MgMoAu2 (P4/mmm) by PBEsol+DMFT -> Sommerfeld coefficient γ 5.556 mJ/(mol K²)
TiPt2Al4 (R-3m), (11-20) in-plane biaxial strain of +1.5% by PBEsol+DMFT -> Sommerfeld coefficient γ 21.266 mJ/(mol K²)
Cs2OsP2 (Ibam) by r2SCAN+rVV10 -> energy above the convex hull 64 meV per atom, energy of cohesion 3.89 eV per atom, DOS at EF 0.57 per eV per atom, unrenormalized Sommerfeld coefficient γ0 6.70 mJ/(mol K²), ρ 5.38 g/cc, DFT+SOC formation energy -0.429 eV per atom
ordered Hg0.5Zn0.5Te (Pmn21) by r2SCAN+rVV10 -> constant-volume heat capacity at 50 K 25.8 J/(mol K), constant-volume heat capacity at 100 K 40.0 J/(mol K), constant-volume heat capacity at 200 K 47.0 J/(mol K), constant-volume heat capacity at 298 K 48.6 J/(mol K), constant-volume heat capacity at 600 K 49.6 J/(mol K), constant-volume heat capacity at 1000 K 49.8 J/(mol K)
Rh2MnIn (P4/mmm) by DFT-r2SCAN -> energy above the convex hull 27 meV per atom, energy of cohesion 4.63 eV per atom, DOS at EF 0.27 per eV per atom, unrenormalized Sommerfeld coefficient γ0 2.56 mJ/(mol K²), ρ 10.22 g/cc
Bi6ZrO12 (R-3) by DFT-r2SCAN -> energy above the convex hull 91 meV per atom, energy of cohesion 4.34 eV per atom, DOS at EF 0.37 per eV per atom, unrenormalized Sommerfeld coefficient γ0 16.7 mJ/(mol K²), ρ 8.78 g/cc, DFT+SOC formation energy -1.381 eV per atom
ordered Sc0.25In0.5Al0.25N (I-4) by PET-OMAD-S (machine-learned potential) -> lowest optical phonon frequency at Γ (imaginary shown as negative) 130.5 cm^-1, mean linear expansion coefficient α at 300 K 3.358 ppm/K, average Grüneisen parameter at 300 K 0.670, constant-pressure heat capacity (Cp) at 300 K 37.02 J/(mol K), absolute entropy at 298.15 K 36.82 J/(mol K)
SrAu2S2 (I41/amd) by r2SCAN+rVV10 -> constant-volume heat capacity at 50 K 58.0 J/(mol K), constant-volume heat capacity at 100 K 84.5 J/(mol K), constant-volume heat capacity at 200 K 108.5 J/(mol K), constant-volume heat capacity at 298 K 116.5 J/(mol K), constant-volume heat capacity at 600 K 122.5 J/(mol K), constant-volume heat capacity at 1000 K 124.0 J/(mol K)
CuRhIrS4 (Imma) by DFT-r2SCAN -> energy above the convex hull 0.0 meV per atom, energy of cohesion 4.58 eV per atom, DOS at EF 0.57 per eV per atom, unrenormalized Sommerfeld coefficient γ0 9.38 mJ/(mol K²), ρ 6.82 g/cc, DFT+SOC formation energy -0.545 eV per atom
ordered ScMg0.8Zn0.2 (P4/mmm) by DFT-r2SCAN -> energy above the convex hull 9 meV per atom, energy of cohesion 2.95 eV per atom, DOS at EF 0.90 per eV per atom, unrenormalized Sommerfeld coefficient γ0 4.26 mJ/(mol K²), ρ 2.89 g/cc
chalcopyrite copper aluminum selenide (CuAlSe2) by DFT-r2SCAN -> constant-volume heat capacity at 50 K 30.4 J/(mol K), constant-volume heat capacity at 100 K 59.2 J/(mol K), constant-volume heat capacity at 200 K 83.6 J/(mol K), constant-volume heat capacity at 298 K 91.6 J/(mol K), constant-volume heat capacity at 600 K 97.6 J/(mol K), constant-volume heat capacity at 1000 K 98.8 J/(mol K)
FeCrF6 (R-3) by r2SCAN+U -> constant-volume heat capacity at 50 K 21.6 J/(mol K), constant-volume heat capacity at 100 K 68.8 J/(mol K), constant-volume heat capacity at 200 K 132.0 J/(mol K), constant-volume heat capacity at 298 K 161.6 J/(mol K), constant-volume heat capacity at 600 K 188.0 J/(mol K), constant-volume heat capacity at 1000 K 195.2 J/(mol K)
SrAuZnGa2 (I-4m2) by DFT-r2SCAN -> energy above the convex hull 33 meV per atom, energy of cohesion 2.99 eV per atom, DOS at EF 0.41 per eV per atom, unrenormalized Sommerfeld coefficient γ0 4.85 mJ/(mol K²), ρ 7.81 g/cc, DFT+SOC formation energy -0.521 eV per atom
Ti4Ru3Pd (Pmmm) by DFT-r2SCAN -> energy above the convex hull 54 meV per atom, energy of cohesion 5.93 eV per atom, DOS at EF 0.77 per eV per atom, unrenormalized Sommerfeld coefficient γ0 14.56 mJ/(mol K²), ρ 8.49 g/cc
layered perovskite Sr2MoO4 (I4/mmm), shear strain of +2.4% between the [110] and [001] directions by PBEsol+DMFT -> Sommerfeld coefficient γ 11.998 mJ/(mol K²) [measured: Sr2MoO4 (I4/mmm): Sommerfeld coefficient = 11.97 mJ/(mol K²) (below 10 K, by heat-pulse calorimetry, on a polycrystal)]
V3Co7 (C2/m) by DFT-r2SCAN -> energy above the convex hull 83 meV per atom, energy of cohesion 4.72 eV per atom, DOS at EF 0.69 per eV per atom, unrenormalized Sommerfeld coefficient γ0 16.4 mJ/(mol K²), ρ 8.57 g/cc